compound; space group; case; method; remark; theoretical band gap [eV]; observed
OsSr₂H₆; Fm-3m, No. 225; -; HSE06; -; 3.7; -
MgAgPdPt; Pmmm, No. 47; -; HSEsol; -; 0.0; -
Y2C3N6; C2/m; -; HSE06; -; 3.6; -
C₂₄H₂₆N₄O₁₄Zn; P-1, No. 2; -; HSE06; -; 3.0; -
Mn3O4; I41/amd; -; HSE06; -; 2.8; -
ZrIn₂F₆; C2/m, No. 12; -; HSE06; -; 3.2; -
Ni₂TiZrGe₄; P4mm, No. 99; -; MS0; -; 0.0; -
LaSc(PO4)2; P-3m1; -; HSE06; -; 5.9; -
RhKF₆; R-3m, No. 166; -; HSE06; -; 2.0; -
FeIn3Ti2O10; P21; -; HSE06; -; 3.6; -
MoRaF₆; R-3m, No. 166; ε_biax = +2% in the (11-20) plane, all other strains zero; HSE06; -; 2.2; -
K₆Br₅F; C2/m, No. 12; -; r2SCAN+rVV10; -; 4.9; -
cuprous chromite; Cmcm, No. 63; -; HSE06; doubtful; 3.3; CuCrO2 (R-3m): band gap 3.2 eV
AgCd2AlS4; I-42m; -; DD-r2SCANH with spin-orbit coupling; -; 3.0; -
TiHfCa₂O₆; I4/m, No. 87; external pressure of 6 GPa; evGW0@PBEsol; -; 5.4; -
Dion–Jacobson rubidium lanthanum tantalate; -; -; GW (G₀W₀@r2SCAN); -; 4.4; band gap 3.88 eV (powder, diffuse reflectance)